Calculations on rhombohedral Sr3P2O8 (0001) on cubic AlP (110) with r2SCAN+rVV10 yield a work of separation of 0.277 J/m², a shortest distance across of 3.21 Å and an interface dipole of -0.514 eV.
Calculations on Nb5Ni4P4 (I4/m) with r²SCAN yield a reflectance (450 nm) of 50 %, a reflectance (550 nm) of 51 %, a reflectance (633 nm) of 54 % and a reflectance (650 nm) of 54 %.
With r2SCAN+rVV10, we obtain for C17H15BrO2S (P-1) a field gradient Vzz (S) of -19.3 ×10²¹ V/m², a field gradient's asymmetry (S) of 0.19, a quadrupole coupling size (S) of 32.4 MHz, a highest NQR line (S) of 16.3 MHz, a field gradient Vzz (Br) of 72.9 ×10²¹ V/m² and a field gradient's asymmetry (Br) of 0.08.
With r²SCAN, we obtain for GaPtCa (Pnma, No. 62) a volume of 19.8 Å³/atom. In the lab, it shows a volume of 20.14 Å³/atom (diffraction).
With vdW-DF3-opt2, we obtain for rutile-type iridium oxide a formation energy of -0.97 eV/atom. Measurements on IrO2 (P42/mnm) find a formation enthalpy of -241.5 kJ/mol (298 K).
Calculations on Na5BrCl4 (R-3m) with r²SCAN yield a formation energy of -2.04 eV/atom.
With rev-vdW-DF2, we obtain for MgSbTe2I (R-3m, No. 166) a barrier to sliding, at the harder gap if there are two of 3.25 meV/Å².
Calculations on K6FeF12 (R-3) with r2SCAN+U yield an electron mass (in the ab plane) of 13 m_e and an electron mass (along c) of 9.4 m_e.
Calculations on Ga2TeSeS (Cc) with r2SCAN+rVV10 yield a hole mass (at 20° from the normal to the ab plane) of 0.84 m_e, a hole mass (at 2° from [10−1]) of 1.4 m_e and a hole mass (along b) of 1.4 m_e.
Calculations on the (100) surface of LuAlO3 (Pnma) with r²SCAN yield a surface energy of 1.75 J/m2.
Calculations on In2Sc6O (Fm-3m, No. 225) with MACE-MPA-0 (machine-learned potential) yield a shear modulus (Hill average) of 46.79 GPa, a Young's modulus (Hill average) of 115.5 GPa, an elastic constant C11 of 114.0 GPa, an elastic constant C12 of 51.82 GPa, an elastic constant C44 of 61.52 GPa and a Poisson's ratio (Hill average) of 0.235.
Calculations on a neutral vacancy on the oxygen sublattice in barium oxide (rock-salt, net charge 0) with CCSD(T) embedded in RPA+ (remark: HSE06's own value at that k-point differs by 0.33 eV from that with the cell's usual sampling, so the defect's levels disperse or its state differs; this method missed its lab check) yield a formation energy (against half a free O2 molecule) of 6.62 eV.
With r²SCAN, we obtain for Sn2ZnAgTa2TiGe (P4, No. 75) (remark: the magnetic order is undecided) a largest atomic moment of 0.37 μB, a magnetisation of 0.00 T, a size of the spin polarisation at Fermi level of 2 % and a lead of parallel spins over the best other order of 0.0 meV per magnetic atom.
With PBEsol, we obtain for KCd2InSe4 (I-42m) (+3% biaxial strain in the (001) plane, other dimensions held) (remark: doubtful: it relaxed to a cell whose proportions differ from the given one's by over 8%) a lowest optical phonon at the zone centre (negative if imaginary) of 42.79 cm⁻¹.
Calculations on TlHgPuCl6 (P-31c) with r2SCAN+U yield a mean Bader charge (Tl) of 0.81 e, a mean Bader charge (Hg) of 0.97 e, a mean Bader charge (Pu) of 2.08 e and a mean Bader charge (Cl) of -0.64 e.
Calculations on InCuPd (I4mm, No. 107) with r²SCAN yield a volume of 15.6 Å³/atom.